## cadmium silicon phosphide chalcopyrite, Pd-on-Cd substitution (PdCd), 1-in-10 replacement
DFT-PBEsol results
remark: doubtful
computed max. energy gap near E_F: 0.569 eV
measured: undoped CdSiP2 (I-42d): band gap 2.1 eV (single crystal)

## orthorhombic yttrium orthoaluminate
r²SCAN+D3(BJ)-ATM results
computed max. energy gap near E_F: 6.268 eV
computed energy gap between occupied and unoccupied states: 6.268 eV

## β-indium sulfide, Ga-on-In substitution (GaIn) (site 1 of 3), 1-in-16 replacement
DSH results
computed max. energy gap near E_F: 2.129 eV
computed energy gap between occupied and unoccupied states: 2.129 eV
measured: undoped In2S3 (β, I41/amd): band gap 2.0 eV (direct)

## Zn4S2SeTe (space group I-4, tetragonal), neutral S-on-Se antisite (SSe), periodic cell with 32 atoms
hybrid DFT (HSE06) results
computed max. energy gap near E_F: 2.563 eV
computed energy gap between occupied and unoccupied states: 2.563 eV

## zinc telluride (space group P6422, hexagonal)
AM05 results
computed max. energy gap near E_F: 0.618 eV
computed energy gap between occupied and unoccupied states: 0.618 eV
measured: ZnTe (cubic, F-43m): band gap 2.28 eV (300 K, direct)

## LiSeAsS (space group Cm, monoclinic)
hybrid DFT (HSE06) results
computed max. energy gap near E_F: 0.655 eV
computed energy gap between occupied and unoccupied states: 0.655 eV

## Cu2AlBSe4 (space group I-4, tetragonal), Ni-on-B substitution (NiB), 1-in-4 replacement
DFT (r2SCAN) results
computed max. energy gap near E_F: 1.080 eV
computed energy gap between occupied and unoccupied states: 0.000 eV

## In2PbF4, neutral vacant Pb site (VPb) in a sheet, periodic cell with 28 atoms
hybrid DFT (HSE06) results
computed max. energy gap near E_F: 1.921 eV
computed energy gap between occupied and unoccupied states: 0.349 eV
total spin moment m_s of the cell: 0.000 μ_B
maximum spin magnetic moment on a single atom: 0.192 μ_B

## M-type LuTaO4 (space group C2/c), Mn substituting for Lu, 1 in 4
DFT-PBEsol results
computed max. energy gap near E_F: 0.844 eV
computed energy gap between occupied and unoccupied states: 0.844 eV

## AsP5, neutral vacant P site (VP) (site 4 of 5) in a sheet, periodic cell with 30 atoms
DFT-PBEsol results
computed max. energy gap near E_F: 0.233 eV
computed energy gap between occupied and unoccupied states: 0.233 eV

## Rb3NaW2O8 (space group P-3m1, trigonal)
Hartree-Fock results
computed max. energy gap near E_F: 14.44 eV
computed energy gap between occupied and unoccupied states: 14.44 eV

## triclinic niobium trisulfide
TASK results
computed max. energy gap near E_F: 0.636 eV
computed energy gap between occupied and unoccupied states: 0.636 eV
measured: band gap 1.0 eV (photoconduction edge)

## K2AcLaS4 (space group P2/m, monoclinic), Zr-on-La substitution (ZrLa), 1-in-4 replacement
hybrid DFT (HSE06) results
computed max. energy gap near E_F: 2.647 eV
computed energy gap between occupied and unoccupied states: 0.714 eV
total spin moment m_s of the cell: 1 μ_B
maximum spin magnetic moment on a single atom: 0.562 μ_B

## MgY2HfO6 (space group P21/c), neutral Mg vacancy, 40-atom cell
hybrid DFT (HSE06) results
computed max. energy gap near E_F: 5.407 eV
computed energy gap between occupied and unoccupied states: 0.000 eV
total spin moment m_s of the cell: 2 μ_B
maximum spin magnetic moment on a single atom: 0.401 μ_B

## rock-salt cadmium selenide, Ru-on-Cd substitution (RuCd), 3.7% Ru substitution
hybrid DFT (HSE06) results
remark: doubtful
computed max. energy gap near E_F: 0.368 eV
computed energy gap between occupied and unoccupied states: 0.368 eV
measured: undoped CdSe (hexagonal, P63mc): band gap 1.74 eV

## ZnFePO5 (space group P-1, triclinic)
HISS results
computed max. energy gap near E_F: 4.465 eV
computed energy gap between occupied and unoccupied states: 4.465 eV
maximum spin magnetic moment on a single atom: 4.172 μ_B

## VMoNbS6, neutral vacant S site (Va_S) (next to 2 Mo and 1 V) in a sheet, periodic cell with 27 atoms
hybrid DFT (HSE06) results
computed max. energy gap near E_F: 0.477 eV
computed energy gap between occupied and unoccupied states: 0.216 eV

## zinc selenite (space group Pnma, orthorhombic), P-on-O substitution (PO) (1-fold site), 8.33% P substitution
DFT-PBEsol results
remark: doubtful
computed max. energy gap near E_F: 0.895 eV

## NaBaGaF6 (space group P312), neutral H interstitial, 27-atom cell
hybrid DFT (HSE06) results
computed max. energy gap near E_F: 5.821 eV
computed energy gap between occupied and unoccupied states: 5.821 eV
total spin moment m_s of the cell: 1 μ_B

## zirconium disulfide, sheet
hybrid DFT (HSE06) results
computed max. energy gap near E_F: 2.054 eV
computed energy gap between occupied and unoccupied states: 2.054 eV

## ScGa3Al3N7 (space group Cm, monoclinic), neutral vacant Al site (VAl) (site 3 of 3), periodic cell with 42 atoms
r²SCAN+rVV10 results
computed max. energy gap near E_F: 1.766 eV
computed energy gap between occupied and unoccupied states: 0.435 eV

## Ga3Al3PAs5 (space group P1, triclinic)
SCAN+rVV10 results
computed max. energy gap near E_F: 1.405 eV
computed energy gap between occupied and unoccupied states: 1.405 eV

## In3Al3B2N8 (space group Cmm2)
M06-2X results
computed max. energy gap near E_F: 5.477 eV
computed energy gap between occupied and unoccupied states: 5.477 eV

## strontium hexafluorotitanate (space group Fm-3m, cubic)
hybrid DFT (HSE06) results
computed max. energy gap near E_F: 7.017 eV
computed energy gap between occupied and unoccupied states: 7.017 eV

## Na2CaGeCl6 (space group R3, rhombohedral), I-on-Cl substitution (ICl) (site 1 of 2), 1-in-24 replacement
MS-PBEl results
computed max. energy gap near E_F: 4.055 eV
computed energy gap between occupied and unoccupied states: 4.055 eV

## NbVO5 (space group Pnma, orthorhombic)
HISS results
computed max. energy gap near E_F: 4.025 eV
computed energy gap between occupied and unoccupied states: 4.025 eV

## Hg2Zn4S5Se (space group P3m1, trigonal), Ga-on-Hg substitution (GaHg) (site 1 of 2), 1-in-6 replacement
DFT (r2SCAN) results
computed max. energy gap near E_F: 0.791 eV
computed energy gap between occupied and unoccupied states: 0.000 eV

## bismuth oxide (space group Pbcn, orthorhombic), Ge-on-Bi substitution (GeBi), 12.5% Ge substitution
DFT (LDA) results
computed max. energy gap near E_F: 1.911 eV
computed energy gap between occupied and unoccupied states: 0.000 eV
measured: Bi2O3 (phase not stated): band gap 2.8 eV (n-type electrode)

## K2TeBr4I2 (space group I4/m, tetragonal)
MS2 results
computed max. energy gap near E_F: 1.909 eV
computed energy gap between occupied and unoccupied states: 1.909 eV

## FeAs2O (space group Pmc21, orthorhombic), neutral O self-interstitial (O_i), periodic cell with 32 atoms
r²SCAN0 results
computed max. energy gap near E_F: 2.241 eV
computed energy gap between occupied and unoccupied states: 2.241 eV
total spin moment m_s of the cell: 0.000 μ_B
maximum spin magnetic moment on a single atom: 3.466 μ_B

## Pb2GeBr6 (space group P-31m, trigonal)
hybrid DFT (HSE06) results
computed max. energy gap near E_F: 2.959 eV
computed energy gap between occupied and unoccupied states: 2.959 eV

## TlAu3O6 (space group C2/m, monoclinic), Pb-on-Au substitution (PbAu) (site 2 of 2), 1-in-9 replacement
hybrid DFT (HSE06) results
computed max. energy gap near E_F: 0.863 eV
computed energy gap between occupied and unoccupied states: 0.863 eV
total spin moment m_s of the cell: 1 μ_B
maximum spin magnetic moment on a single atom: 0.216 μ_B